Calculated properties

Pd12SiBi3 (P4/mmm) was studied in DFT-r2SCAN, where its reflectance at 450 nm equals 64 %, its reflectance at 550 nm equals 66 %, its reflectance at 633 nm equals 65 % and its reflectance at 650 nm equals 65 %. Within r2SCAN+rVV10, tetragonal CaLa$_{2}$Bi$_{9}$ (P4/mmm) is found to have an ε$_{2}$^inter(3 eV) of 13 and an ε$_{2}$^inter(5 eV) of 5.7. Within r2SCAN+U, K2NiRhF6 (I4/mmm) is found to have a N$_{v}$ at room temperature of 2.8e+20 cm^-3, an energy separation to the next valence band of the same spin of 0.47 eV and an absolute VBM↑–VBM↓ separation of 0.28 eV. Within r2SCAN+D3(BJ), GeAsSe (Pnna) is found to have a mean atomic volume of 26 Å3/atom. In the lab, it shows a volume of 24.94 Å³/atom (diffraction).